Calculated properties

According to HSE, TlMgPS4 in P21/m has a calculated minimum direct energy gap of 2.82 eV, a calculated band gap with SOC of 2.65 eV and a calculated min. direct gap (incl. SOC) of 2.71 eV. At the r2SCAN+rVV10 level, CsScUS5 in Cmcm shows a calculated minimum direct energy gap of 0.74 eV. At the HSE level, La2Pd2O7 in Fd-3m shows a calculated minimum direct energy gap of 2.53 eV. At the r2SCAN+U level, tetragonal Fe2WO6 in P42/mnm, tetragonal shows a calculated minimum direct energy gap of 2.34 eV. At the HSE level, C3H4BrCdN3S in P21/c shows a calculated minimum direct energy gap of 4.50 eV and a calculated band gap with SOC of 4.50 eV. At the HSE level, AlSiHSe in P-3m1 shows a calculated minimum direct energy gap of 2.57 eV. According to r2SCAN+rVV10, β-manganese monoselenide has a calculated minimum direct energy gap of 2.17 eV. Experimentally, MnSe (F-43m) has a band gap of 3.4 eV (film). At the HSE level, monoclinic K3LaBi2Se6 in C2/m, monoclinic shows a calculated minimum direct energy gap of 2.74 eV. At the r2SCAN+rVV10 level, Li2SnGeCl6 in R3 shows a calculated minimum direct energy gap of 4.19 eV and a calculated band gap with SOC of 4.10 eV. According to r²SCAN, ScInN2 in P-4m2 has a calculated minimum direct energy gap of 2.27 eV. At the HSE level, β-copper tetraborate shows a calculated minimum direct energy gap of 4.39 eV. According to HSE, triclinic C8H10CuN4O6 in P-1, triclinic has a calculated minimum direct energy gap of 3.34 eV. According to HSE, hexagonal Ce3CuGeS7 in P63, hexagonal has a calculated minimum direct energy gap of 2.86 eV. At the HSE level, Li3Ce2TiSe6 in C2/m shows a calculated minimum direct energy gap of 2.32 eV. According to HSE, monoclinic NaCeBr4 in C2/m, monoclinic has a calculated minimum direct energy gap of 4.18 eV. According to HSE, monoclinic Cu2HgSiTe2Se2 in C2, monoclinic has a calculated minimum direct energy gap of 0.84 eV. According to HSE, PbNpBO6 in C2 has a calculated minimum direct energy gap of 2.07 eV, a calculated band gap with SOC of 1.76 eV and a calculated min. direct gap (incl. SOC) of 1.84 eV. According to HSE, triclinic PbBiO(PO4) in P-1, triclinic has a calculated minimum direct energy gap of 4.81 eV, a calculated band gap with SOC of 4.36 eV and a calculated min. direct gap (incl. SOC) of 4.45 eV. According to HSE, trigonal Y3TeI7 in P3m1, trigonal has a calculated minimum direct energy gap of 3.00 eV, a calculated band gap with SOC of 2.69 eV and a calculated min. direct gap (incl. SOC) of 2.69 eV. According to HSE, Cs2NaInBi2 in Ibam has a calculated minimum direct energy gap of 0.88 eV, a calculated band gap with SOC of 0.19 eV and a calculated min. direct gap (incl. SOC) of 0.30 eV. At the HSE level, monoclinic RbTiP2O7 in P21/c, monoclinic shows a calculated minimum direct energy gap of 3.11 eV. At the HSE level, monoclinic C2H4N4 in Cc, monoclinic shows a calculated minimum direct energy gap of 6.81 eV. According to HSE, monoclinic C14H12N2S4 in P21/c, monoclinic has a calculated minimum direct energy gap of 4.14 eV and a calculated band gap with SOC of 4.14 eV. At the HSE level, triclinic Ag4CoF7 in P-1, triclinic shows a calculated minimum direct energy gap of 1.69 eV.